r2SCAN+rVV10 gives Ge2SbSe3 (P2_1/m, no. 11) a cell volume per atom of 25.9 Å³ per atom.
r2SCAN gives NaLaTi2O6 (P4/mmm) (-0.8% uniaxial strain along [110]) a cell volume per atom of 11.7 Å³ per atom.
r2SCAN+rVV10 predicts that Y5Bi4Te (yttrium bismuth telluride) (Immm, no. 71) has a cell volume per atom of 30.7 Å³ per atom.
r2SCAN+U+rVV10 gives CsTmMnBr6 (cesium thulium manganese bromide) (P312, no. 149) a cell volume per atom of 38.1 Å³ per atom.
r2SCAN predicts that Na6CdF8 (Fm-3m) has a cell volume per atom of 13.4 Å³ per atom.
r2SCAN gives Cs2LiIrH6 (cesium lithium iridium hydride) (P-3m1, no. 164) a cell volume per atom of 16.8 Å³ per atom.
PBEsol predicts that Ga2In2PAs3 (P3m1, no. 156) (P = 6 GPa) has a cell volume per atom of 22.8 Å³ per atom.
HSE06 predicts that PbZr4C2Se (P-6m2, no. 187) has a cell volume per atom of 17.3 Å³ per atom.
r2SCAN gives intermetallic Y2Pd3AgGa4 (P-4m2, no. 115) a cell volume per atom of 18.6 Å³ per atom.
r2SCAN predicts that RbHg3F9 (rubidium mercury fluoride) (P6/mmm, no. 191) has a cell volume per atom of 19.1 Å³ per atom.
HSE06 gives La3Te2S (P-3m1) (at 6 GPa) a cell volume per atom of 28.4 Å³ per atom.
PET-OMat-S (machine-learned potential) gives copper aluminium ditelluride (I-42d, no. 122) (ε_[001] = -2.25%, uniaxial) a cell volume per atom of 27.8 Å³ per atom.
PET-OMAD-S (machine-learned potential) gives Y3ScGa2Se6 (yttrium scandium gallium selenide) (Cm, no. 8) ((100) biaxial strain, ε = +1.6%) a cell volume per atom of 23.7 Å³ per atom.
r2SCAN+U gives ramsdellite MnO2 (Pnma) a cell volume per atom of 10.0 Å³ per atom. In experiments on MnO2 (Pnma), the volume is 9.85 Å³/atom (diffraction).
PBEsol gives MgZn4O5 (magnesium zinc oxide) (Immm, no. 71) a cell volume per atom of 9.6 Å³ per atom.
r2SCAN gives Ca2FeAgN (calcium iron silver nitride) (P4/mmm, no. 123) a cell volume per atom of 18.8 Å³ per atom.
r2SCAN+rVV10 predicts that La2SnAs (R-3m) has a cell volume per atom of 32.0 Å³ per atom.
HSE06 predicts that intermetallic Pt3Pd (I4/mmm, no. 139) ((001) biaxial strain, ε = -1.5%) has a cell volume per atom of 14.9 Å³ per atom.
WC predicts that AlGa3Sb3N (Pmm2, no. 25) has a cell volume per atom of 23.2 Å³ per atom.
PET-OMAD-S (machine-learned potential) predicts that nickel sulphide (F-43m, no. 216) has a cell volume per atom of 15.2 Å³ per atom. In experiments on NiS (R3m), the volume is 14.02 Å³/atom (diffraction).
r2SCAN predicts that Ga2BAs3 (Cc) has a cell volume per atom of 19.3 Å³ per atom.
r2SCAN predicts that intermetallic Sc2ZrZn3 (P-3m1, no. 164) has a cell volume per atom of 18.4 Å³ per atom.
r2SCAN+rVV10 predicts that ScMn3P3 (scandium manganese phosphide) (Cm, no. 8) has a cell volume per atom of 15.4 Å³ per atom.
PBEsol gives FeCdGe2O6 (C2/c, no. 15) a cell volume per atom of 11.9 Å³ per atom.